{"compound": "K3Au2", "space_group": "Immm", "method": "r2SCAN", "states at Fermi level with spin-orbit coupling [per eV per atom]": 0.35}
{"compound": "calcium thioaluminate", "space_group": "R-3m", "system": "[1-100], [0001] shear strain component = +3%", "method": "vdW-DF3-opt2", "energy relative to the unstrained cell [meV/atom]": 0.930, "shear stress [GPa]": 0.456}
{"compound": "ErS2", "space_group": "P21/c", "system": "at 600 kelvin", "method": "r2SCAN", "lattice thermal conductivity within one 100 nm grain (a) [W/(m K)]": 1.1, "lattice thermal conductivity within one 100 nm grain (b) [W/(m K)]": 1.2, "lattice thermal conductivity within one 100 nm grain (c) [W/(m K)]": 1.2}
{"compound": "Ni2ZrS4", "space_group": "Cmmm", "method": "r²SCAN+rVV10", "magnetic moment [μB per atom]": 0.00}
{"compound": "Zr–Y–La–O glass (13.8 at.% Zr, 12.3 at.% Y, 11.2 at.% La and 62.8 at.% O)", "method": "r²SCAN+rVV10", "remark": "a learned potential made the glass", "density [g/cm³]": 5.607, "Young's modulus [GPa]": 115.838, "mean coordination of the cations": 6.425, "mean bond length [Å]": 2.294, "formation energy [eV/atom]": -3.750}
{"compound": "LaMgRu", "space_group": "Cmce", "method": "r2SCAN", "states at the Fermi level [per eV per atom]": 0.67}
{"compound": "Ba3Pd7Cu2", "space_group": "R-3m", "method": "r2SCAN", "interband ε2 (3 eV)": 12, "interband ε2 (5 eV)": 6.5}
{"compound": "GaPO4", "space_group": "C2/m", "method": "r2SCAN", "volume [Å³ per atom]": 11.1, "experiment": "GaPO4 (P3121): volume 12.74 Å³/atom (293 K, diffraction)"}
{"compound": "ilmenite-type magnesium titanium trioxide", "method": "PBEsol", "elastic constant C33 [GPa]": 270.7, "elastic constant C44 [GPa]": 82.37, "Poisson's ratio (Hill average)": 0.281, "longitudinal speed of sound in a polycrystal [km/s]": 8.687, "transverse speed of sound in a polycrystal [km/s]": 4.795, "elastic Debye temperature [K]": 733.5, "experiment": "longitudinal speed of sound 8.38 km/s (ilmenite structure, polycrystal), transverse speed of sound 4.49 km/s (ilmenite structure, polycrystal), Debye temperature 687 K (from elastic constants, from the density and sound velocities measured by Liebermann)"}
{"compound": "Ba3Tc2O7", "space_group": "I4/mmm", "method": "r2SCAN", "mean Bader basin volume (Ba) [Å³]": 22.1, "mean Bader basin volume (Tc) [Å³]": 10.3, "mean Bader basin volume (O) [Å³]": 12.5}
{"compound": "Rb3Tl3PtO8", "space_group": "R-3m", "method": "r2SCAN", "electrons per atom (filled shells, Pt 5d)": 7.6, "band centre from the valence band top (filled shells, Pt 5d) [eV]": -3.41, "electrons per atom (filled shells, O 2p)": 5.0, "band centre from the valence band top (filled shells, O 2p) [eV]": -2.49}
{"compound": "LaPd8In2", "space_group": "C2/m", "method": "r2SCAN", "resistivity times mean free path along worst axis [×10⁻¹⁶ Ω m²]": 21.9}